V3MnB8 in P6/mmm / r²SCAN / bulk modulus B 255 GPa
Sc8PSe3S3 in R-3m / r²SCAN / wavelength at the reflectance minimum 420 nm / reflectivity at the bottom of the spectral dip 17 %
RbAuO2 in Cmcm / r²SCAN / gravimetric heat capacity at constant volume (298 K) 0.262 J/g·K
CuNbS3 in Pnma, F_S center, site 4c at 0.42 0.25 0.67, in the growth that favours it most / r2SCAN with HSE06 band edges (remark: further charges may be stable) / defect formation energy at the valence band maximum (q = +1) 0.40 eV
Sr3HgIn in Cmcm / r²SCAN / small-sphere absorption in water over the 400–700 nm range 42 μm²/μm³ / small-sphere absorption in water over the 700–1350 nm range 6.3 μm²/μm³
tin monoxide, H diffusing interstitially, tetragonal, 1+ charge state / r²SCAN (remark: this method missed its lab check) / Em in the (0 0 1) plane 0.40 eV
Ca3LaPd2Zn4 in C2 / PET-OMAD-S (machine-learned potential) / ΔEf -0.46 eV per atom
Th3Ni3Sb4 in R3m / HSE / calculated minimum vertical gap between the valence and conduction bands 0.70 eV / calculated SOC-corrected band gap 0.12 eV
BaYb2NiO5 in Immm / r2SCAN+U / highest spin moment in any atom-centred sphere 1.59 Bohr magnetons
Mg2NiIr3Ge4 in P-4m2 / r²SCAN / bare plasma frequency ωpl 3.77 eV / root-mean-square Fermi velocity 4.69 ×10⁵ m/s / ρ·λ 17.5 ×10⁻¹⁶ Ω m² / smallest principal plasma frequency 2.84 eV / maximum Drude plasma frequency 4.16 eV / resistivity × MFP along the best axis 14.2 ×10⁻¹⁶ Ω m²
Mg2PSe in Cmmm / r²SCAN / convex hull distance ΔE_hull 108 meV/atom / atomisation energy per atom 3.32 eV per atom / crystallographic density Dx 3.10 g cm⁻³
Ni3Pd5Te in Amm2, double counting: fixed, bands: r2scan, kelvin: 600 / r2SCAN+DMFT at 600 K with a fixed double counting / share of the density of states projected onto magnetic ions at the poorer gap edge in dynamical mean-field theory (0 if there is no gap or a wide band sets it) 0.00 %
Cu7Si in Fm-3m, -0.5% uniaxial strain along [110] / PBEsol+D3(BJ) / electronic density of states near the Fermi level (within about 0.2 eV) 0.273 states/eV per atom
palladium disulfide in C2/c, temperature: 600, bands: hse06, carriers: electrons, doping: 19 / r2SCAN's bands fitted to HSE06's (with spin-orbit coupling) / HSE06+SOC band gap of the bands used 1.09 eV
lithium metasilicate in Cmc2_1 / r2SCAN+rVV10 / average volume per atom 9.7 Å³ per atom [measured: volume 9.84 Å³/atom (diffraction)]
Sc2CuZn2 in C2/m / r²SCAN / average Bader charge of Sc 1.51 e / average Bader charge of Cu -1.14 e / average Bader charge of Zn -0.94 e
Ag2VO3F in P2_1/c / r²SCAN / convex hull distance ΔE_hull 0.0 meV/atom / atomisation energy per atom 4.51 eV per atom / crystallographic density Dx 6.09 g cm⁻³
Tl2Nb3Br9 in C2/m, at 300 K / r2SCAN+rVV10 / phonon frequency below which 50% of the heat is carried 16 cm-1 / phonon frequency below which 90% of the heat is carried 40 cm-1
hexagonal tungsten carbide, electrons / HSE06 with spin–orbit coupling / S at carrier concentration 1e+18 cm⁻³ and T = 600 K 7 uV/K / S at carrier concentration 1e+19 cm⁻³ and T = 600 K 7 uV/K / S at carrier concentration 1e+20 cm⁻³ and T = 600 K 6 uV/K / S at carrier concentration 1e+21 cm⁻³ and T = 600 K -1 uV/K
Zn3InAlO6 in R3m / r²SCAN / main Raman peak position 643 cm-1 / percentage of the total Raman spectral area in the strongest line 63 / Raman efficiency of the strongest peak 64 ×10⁻⁹ per cm per sr / total Raman scattering efficiency 100 ×10⁻⁹ per cm per sr / isotropic average of the electronic dielectric tensor 3.86
Cs2SnZn2Te4 in C2/m / HISS / calculated band gap Eg 1.13 eV
VHf2S3Se3 in P3m1 / rVV10 / lowest zone-centre optic mode frequency (negative when imaginary) 20.13 cm-1
MoCr4Ir in F-43m / r²SCAN / per-atom electron population of the occupied Mo(4d) states 5.2 / centroid of the occupied Mo 4d PDOS (EF = 0) -2.48 eV / per-atom electron population of the occupied Cr(3d) states 5.1 / centroid of the occupied Cr 3d PDOS (EF = 0) -2.30 eV / per-atom electron population of the occupied Ir(5d) states 7.8 / centroid of the occupied Ir 5d PDOS (EF = 0) -3.50 eV
Sr3In9Ga2 in Immm / r²SCAN / average volume per atom 27.1 Å³ per atom